Calculated properties

compound; symmetry; case; method; remark; result; experiment
hcp holmium; P6_3/mmc; -; SCAN; 4f moments left out; net magnetic moment μ 0.22 μ_B/atom; saturation moment per atom = 10.34 μB (low-temperature saturation magnetization)
tetragonal CaAl2GaSi; I4mm; in the BaAl2GaSi lattice; r²SCAN; -; lowest Γ-point phonon frequency excluding acoustic modes (imaginary reported as negative) 90.49 1/cm; -
Y2Te5; Cmcm; -; r2SCAN+rVV10; -; "plasma frequency 5.63 eV; v_F,rms 14.9 ×10⁵ m/s; ρ·λ 23.4 ×10⁻¹⁶ Ω m²; plasma frequency along the direction where it is lowest 0.15 eV; highest plasma frequency ω_p in any direction 6.90 eV; resistivity × MFP along the best axis 15.6 ×10⁻¹⁶ Ω m²"; -
hexagonal ScZrRh6; P6_3/mmc; -; r²SCAN; -; ρλ along the worst axis 10.2 ×10⁻¹⁶ Ω m²; -
cubic KSrHgSb; F-43m; -; DD-PBE0; -; calculated E_g 1.18 eV; -
monoclinic BiRuO4; C2/c; calculated at 300 K; r²SCAN; -; "median mean free path Λ of thermal energy carriers 15 nm; κ-weighted median phonon speed 2.1 km/s; median relaxation time of heat-carrying phonons 9.4 ps"; -
triclinic Ho2Cu(SO4)2(TeO3)2; P-1; -; r²SCAN; 4f levels left out; "E_hull 0.0 meV/atom; density 5.62 g/cm^3; μ_net without 4f moments 0.00 μB per formula unit; formation energy with SOC -1.991 eV atom⁻¹"; -
tetragonal Ca2Pd2AgIn5; P4/mbm; -; r²SCAN; -; "Pd 4d orbital occupancy per atom 9.4; Pd 4d-band center vs. E_F (occupied states) -3.21 eV; Ag 4d orbital occupancy per atom 9.8; Ag 4d-band center vs. E_F (occupied states) -4.84 eV; In 5s orbital occupancy per atom 1.2; In 5s-band center vs. E_F (occupied states) -5.65 eV"; -
orthorhombic ScZr3Ir4; Pmmm; -; r²SCAN; -; "L* 77; CIELAB red-green coordinate a* 1; CIELAB b* (+ yellow, − blue) 4; CIE 1976 a,b chroma 4"; -
tetragonal BeMnO2; P4_12_12; -; r2SCAN+U; -; "modulus of elasticity in shear 59 GPa; Young's modulus 156 GPa"; -
(100) orthorhombic BaNiO2 surface; Cmcm; 8.4 Å thin film; r²SCAN; -; E_vac − E_F 3.24 eV; -
tetragonal Pd2SI2; I4_1/amd; -; r2SCAN+rVV10; -; "average Bader charge of Pd 0.30 e; average Bader charge of S -0.40 e; average Bader charge of I -0.10 e"; -